DFT results

| Crystal | Space group | Case | Theory | Remark | Result | observed |
|---|---|---|---|---|---|---|
| cubic Fr2MoAgBr6 | Fm-3m, No. 225 | - | PBEsol | - | largest on-site spin moment 2.399 Bohr magnetons | - |
| YbMn2Sb2 | P-3m1 | - | r²SCAN+rVV10 | - | Mn spin moment magnitude (with SOC) 4.17 Bohr magnetons | - |
| monoclinic Ba2Au2Ag2Sn3Ge | C2, No. 5 | - | PBEsol | - | theoretical density 8.753 g/cm3; average nearest-neighbor distance 2.848 angstrom; cell parameter a 6.739 angstrom; unit-cell parameter b 11.05 angstrom; lattice parameter c 6.692 angstrom; interaxial angle β in the conventional cell 90.04 deg | - |
| HfPd2Cu | P4/mmm | - | r²SCAN | - | density of states at the Fermi level with spin-orbit coupling 0.28 per eV per atom | - |
| Sc2Se3 | P-31c | - | r²SCAN | - | 3d orbital population per Sc atom (occupied states) 1.6; 4p orbital population per Se atom (occupied states) 4.7; centroid of the occupied Se 4p PDOS (E_VBM = 0) -2.30 eV | - |
| kesterite-type Cu2ZnGeS4 | - | - | r²SCAN | - | a-axis CTE at 300 K 11.3 10⁻⁶/K; b-axis CTE at 300 K 11.3 10⁻⁶/K; lattice thermal expansion coefficient (1/c)(dc/dT) at 300 K 7.5 10⁻⁶/K | - |
| monoclinic Pd5Pt2Ga3 | C2/m, No. 12 | - | r²SCAN | - | interband ε_2 averaged over 800–2500 nm 47 | - |
| tetragonal SmBi2O4I | P4/mmm, No. 123 | - | r²SCAN | - | splitting of the top two valence bands 0.18 eV | - |
| In3O2F5 | Pnma | - | r²SCAN shifted to the HSE06 gap | - | long-wavelength refractive index 1.75; high-frequency dielectric constant 3.08; refractive index at 589 nm 1.78; birefringence Δn at long wavelengths 0.034; optical birefringence at 589 nm 0.045; reciprocal dispersive power 32 | - |
| orthorhombic Ag3In | Pmmn, No. 59 | - | r²SCAN | - | interband ε_2 averaged over 800–2500 nm 23 | - |
| hexagonal Ti4C2PSe | P-6m2, No. 187 | - | LDA | - | DOS within ~0.4 eV of E_F 0.445 states/eV per atom | - |
| triclinic C8H5NO2 | P-1, No. 2 | - | r²SCAN+rVV10 | - | splitting of the top two valence bands 0.06 eV | - |
| tetragonal Y5Ir4Zn | P4/mmm, No. 123 | 193Ir Mössbauer spectrum | r²SCAN | - | mean isomer shift δ with respect to metallic iridium 1.46 mm/s | - |
| Fd-3m Gd2Sn2O7(110) on Pm-3m K3OI(110) | - | - | r²SCAN+rVV10 | - | interface separation energy 0.45 J m-2; shortest interatomic distance across the interface 2.71 angstrom; interfacial dipole energy 1.93 eV | - |
| orthorhombic SiP2 | Pbam, No. 55 | - | r²SCAN+rVV10 | - | calculated electronic band gap 1.39 eV | optical gap 1.89 eV (300 K, optical absorption) |
| tetragonal MnPtHfO6 | P4_2nm, No. 102 | - | r²SCAN+U and HSE06 | - | elastic constant C11 284 GPa; elastic constant C12 226 GPa; elastic constant C13 174 GPa; elastic constant C33 434 GPa; elastic constant C44 102 GPa; elastic constant C66 225 GPa | - |
| trigonal EuCd2P2 | P-3m1, No. 164 | - | LAK | - | cell parameter a 4.402 angstrom; lattice parameter c 7.247 angstrom | a = 4.325, c = 7.177 Å (trigonal CaAl2Si2-type, 298 K, XRD) |
| Ti3Au on diamond(001) | - | - | r²SCAN | - | interface energy per unit area 2.71 J m-2 | - |
| Ga3PSb2 | P3m1 | +1.5% shear strain between [0001] and [11-20] | HSE06 | - | DOS within ~0.2 eV of E_F 0.018 states/eV per atom; strain energy per atom 0.639 meV per atom; tangential stress 0.525 GPa | - |
| cubic Ta2VMo | Fm-3m, No. 225 | - | AM05 | - | calculated electronic band gap 0.00 eV | - |
| rhombohedral CaGeS2O8 | R-3m, No. 166 | - | PBEsol | - | effective mass of electrons 0.56 m0 | - |
| orthorhombic Au2AgSn | Pmmn, No. 59 | - | r²SCAN | - | energy width ΔE of the hyperbolic window 0.00 eV; interband ε_2 averaged over 800–2500 nm 43 | - |
| hexagonal BaErAl3SiO3N4 | P6_3mc, No. 186 | - | r²SCANh | 4f levels left out | calculated electronic band gap 3.91 eV | - |
| tetragonal FrSH | I4/m, No. 87 | - | r²SCAN+rVV10 | - | calculated electronic band gap 3.82 eV | - |